Simulation summary

Calculations on MgMnAsO6 [P-31c] (at 600 K) with r2SCAN+U (remark: metallic, and in good metals electrons carry most of the heat; the lattice part leaves out scattering by electrons, so may be too high) yield a lattice thermal conductivity (a) of 4.6 W/(m K), a lattice thermal conductivity (b) of 4.6 W/(m K) and a lattice thermal conductivity (c) of 2.4 W/(m K).

Calculations on P in dilute solid solution in Zr5SiSb3 [P63/mcm] with r2SCAN meta-GGA (remark: it replaces Si; with a chemical potential of -1.56 eV for the replaced atom) yield a heat of solution from its element of -2.58 eV.

With r2SCAN+rVV10, we obtain for C24H16Cu2FeI4N8 [P-1] a field gradient Vzz (Cu) of 14.8 ×10²¹ V/m², a field gradient's asymmetry (Cu) of 0.37, a quadrupole coupling size (Cu) of 78.6 MHz, a highest NQR line (Cu) of 40.2 MHz, a field gradient Vzz (Fe) of 3.35 ×10²¹ V/m² and a field gradient's asymmetry (Fe) of 0.45.

With DD-r2SCANH, we obtain for CuCNS [P63mc] ([11-20] axis strained uniaxially by -1.5%) a computed band gap of 4.1 eV. As measured, unstrained CuCNS (P63mc) has a band gap of 3.6 eV.

With r2SCAN meta-GGA, we obtain for LiCuCO3 [P21/c] a nearest neighbours (C–O) of 1.27 Å, a nearest neighbours (Cu–O) of 1.91 Å and a nearest neighbours (Li–O) of 1.92 Å.

With r2SCAN meta-GGA, we obtain for BaPdP [P213] a plasma frequency of 1.53 eV, a rms Fermi velocity of 2.73 ×10⁵ m/s and a resistivity times mean free path of 62.6 ×10⁻¹⁶ Ω m².

Calculations on La2Pd4AuGa3 [P-4m2] with r2SCAN meta-GGA yield a unscreened plasma energy of free electrons of 4.33 eV, a least unscreened plasma energy over polarisations of 3.27 eV, a lowest plasmon of 11.55 eV, a plasmonic quality −ε1/ε2 at 633 nm of 0.45, a sunlight absorbed by an opaque piece of 36 % and a daylight through a 10 nm film of 36 %.

Calculations on Sr2InO3Cl [P4/nmm] with GGA-PBEsol yield a volume of 17 Å³ per atom.

Calculations on CdPaF6 [Fm-3m] with r2SCAN meta-GGA yield a sizes of spin moments (with spin-orbit coupling, Pa) of 0.75 μB and a net spin moment (with spin-orbit coupling) of 0.95 μB per formula unit.

With r2SCAN+rVV10, we obtain for SrGdCuSe3 [Pnma] an energy above hull of 0.0 meV/atom, a cohesive energy of 4.87 eV/atom and a density of 6.17 g/cm³.

With r2SCAN+U, we obtain for tokyoite (Ba2MnV2O8(OH)) an energy above hull of 0.0 meV/atom and a density of 4.66 g/cm³.

With r2SCAN meta-GGA, we obtain for the S_O defect in dilithium oxide [P42/mnm] (substituted fraction x = 1/8) a substitution energy of 2.4 eV.